Calculated properties

[r²SCAN] YPt3As(100) slab (space group #107), 10.0 Å slab: DOS near EF (about ±0.2 eV) = 0.578 states/eV per atom
[r²SCAN+rVV10] SrCaAsBr (space group #160): E above hull = 12 meV/atom, atomisation energy per atom = 3.99 eV/atom, density = 3.89 g/cc
[r²SCAN+rVV10] Cu2O(SeO3)2 (space group #32): electron effective mass me* along the b direction = 0.90 m_e, electron effective mass along the a axis = 1.4 m_e, electron effective mass along c = 6.6 m_e
[r²SCAN] ordered Hg0.125Zn0.875S (space group #156): lowest optical phonon frequency at Γ (imaginary shown as negative) = 22.51 cm-1, direction-averaged lattice contribution to the thermal conductivity at 300 K = 4.638 W m⁻¹ K⁻¹, κL (⊥ c, 300 K) = 6.043 W m⁻¹ K⁻¹, average κL at 300 K (isotopically pure) = 4.893 W m⁻¹ K⁻¹
[r²SCAN+U] Sr2Ca6Mn7FeO24 (space group #38): net magnetization = 0.18 μ_B/atom
[r²SCAN] ZrPdAl (space group P-62m): shear modulus μ = 63.4 GPa, Young's modulus = 166 GPa, ν = 0.31, density = 7.03 g/cc, incompressibility K = 146 GPa, universal anisotropic index = 0.80
[HSE06 with spin–orbit coupling] YAuTe2 (space group #38): thermopower of the undoped material at 300 K assuming DOS-proportional scattering = -2 μV K⁻¹, thermopower of the undoped material at 600 K assuming DOS-proportional scattering = -4 μV K⁻¹, thermopower of the undoped material at 900 K assuming DOS-proportional scattering = -8 μV K⁻¹
[HSE] SrIrO3 (space group #2): computed energy gap = 0.65 eV [measured: SrIrO3 (Pnma): band gap = 0 eV (a metal, no gap)]
[r²SCAN+rVV10] SrSe3 (space group #113), neutral point defect Vac_Sr, Sr-rich regime: E_f = 6.39 eV
[GGA-PBEsol] AlGaS2Te (space group #44): V/N = 25.0 A^3/atom
[HSE] NaIrTl2H6 (space group #164): computed minimum direct band gap = 3.17 eV, computed Eg (with SOC) = 2.78 eV, computed lowest direct bandgap including spin-orbit interaction = 3.11 eV
[r²SCAN+rVV10] CdGaSbS (space group #160), neutral point defect Vac_Ga, Ga-rich regime: formation energy before geometry optimization = 3.20 eV
[r²SCAN+rVV10] La2PI2 (space group #164): D(EF) = 0.35 per eV per atom
[r²SCAN] Rh2AuZn3 (space group #65): mean net atomic charge of Rh from Bader analysis = -0.49 e, mean net atomic charge of Au from Bader analysis = -0.57 e, mean net atomic charge of Zn from Bader analysis = 0.51 e
[r²SCAN] MgSc2Hf2TiN6 (space group #12): lowest of the three principal plasma energies = 4.68 eV, principal plasma energy ratio ħω_p,mid/ħω_p,max = 0.94, fraction of incident solar radiation absorbed by a flat surface = 54 %, T_vis (daylight, 200 nm thick film) = 7 %, plasmonic FOM (−Re ε/Im ε) at 555 nm = 0.00, power reflection coefficient at 555 nm = 11 %
[HSE] Ag2O3 (disilver trioxide) (space group #43), neutral point defect Vac_O, O-rich regime: E_f = 0.13 eV
[r²SCAN+rVV10] C4H10CaN8O6 (space group #2): C45 = -10.1 GPa, C46 = 5.9 GPa, C56 = -1.3 GPa
[r²SCAN] Hf2Ni2Cu (space group #71): C11 = 227 GPa, C12 = 145 GPa, C13 = 137 GPa, C22 = 247 GPa, C23 = 105 GPa, C33 = 250 GPa
[HSE06 with spin–orbit coupling] Ga(NH3)F3 (space group #39), hole carriers (remark: The holes are so heavy that they may hop rather than move in bands, which the calculation assumes): (PF/τ)_max (300 K) = 19 ×10¹⁰ W/(m K² s), (PF/τ)_max (600 K) = 21 ×10¹⁰ W/(m K² s), (PF/τ)_max (900 K) = 21 ×10¹⁰ W/(m K² s)
[HSE06 with spin–orbit coupling] Ca4Cu3Zn2P5 (space group #194): intrinsic charge-carrier density (ni, 300 K) = 3.4e+14 cm^-3, intrinsic charge-carrier density (ni, 600 K) = 2.7e+17 cm^-3, intrinsic charge-carrier density (ni, 900 K) = 3.3e+18 cm^-3
[r²SCAN] SrCa3Hf4O12 (space group Pm) (remark: signs depend on the cell's orientation): ionic Pockels tensor component r11^ion = -0.68 pm/V, ionic Pockels tensor component r62^ion = 0.44 pm/V, ionic Pockels tensor component r42^ion = -0.30 pm/V, ionic Pockels tensor component r31^ion = 0.20 pm/V, ionic Pockels tensor component r53^ion = 0.19 pm/V, ionic Pockels tensor component r51^ion = -0.19 pm/V
[r²SCAN] ReB2 on Si(111): interface energy = 2.12 J m-2
[r²SCAN+U+rVV10] Mn2Si4O11 (space group P-1): V/N = 13.6 A^3/atom
[r²SCAN+U] MgV4O10(01-1) slab (space group #2), terminated by VO over O: surface energy γ = 0.68 J m-2
[r²SCAN] Rb3Pa2PuO9 (space group P-3m1): in-plane (ab) hole effective mass = 13 m_e, mh* along c = 21 m_e
[an estimate of Ce³⁺'s light (r²SCAN+U ΔSCF and a learned potential's force constants, scaled to measurement)] Li2SrCaGa2N4 (space group #14), site: Sr: predicted energy of the 5d–4f luminescence of Ce³⁺ = 1.87 eV
[GGA-PBEsol] Gd3ScO (space group Pm-3m), +2.4% biaxial strain in the (001) plane, other dimensions held (remark: not the ground state): ⟨dNN⟩ = 2.645 angstrom, shortest Gd–neighbor distance in the first coordination shell = 2.413 angstrom, maximum distance from Gd to its first-shell neighbors = 2.471 angstrom
[r²SCAN with spin–orbit coupling] Ni7Al (space group #225): total spin magnetisation (μ₀M_spin) = 0.55 T
[r²SCAN] Sr3Zn2Sn4 (space group #12): density = 5.65 g/cc
[HSE] benitoite-type BaSi4O9, point defect Si_i (remark: further charges may be stable): charge-state transition level (4+/2+) referenced to the VBM = 1.72 eV, charge-state transition level (4+/2+) under the CBM = 4.46 eV, charge-state transition level (2+/1+) referenced to the VBM = 3.14 eV, charge-state transition level (2+/1+) under the CBM = 3.05 eV, charge-state transition level (1+/0) referenced to the VBM = 4.56 eV, charge-state transition level (1+/0) under the CBM = 1.63 eV
[r²SCAN] Hf3TiSb2P2 (space group #156): ε2^inter(3 eV) = 17, ε2^inter(5 eV) = 8.9
[r²SCAN] AlTi4N3 (space group P63/mmc), at 600 K: median mean free path of heat-carrying phonons = 22 nm, thermal-conductivity-weighted median phonon group velocity = 4.0 km s⁻¹, median τ of heat-carrying phonons = 6.0 ps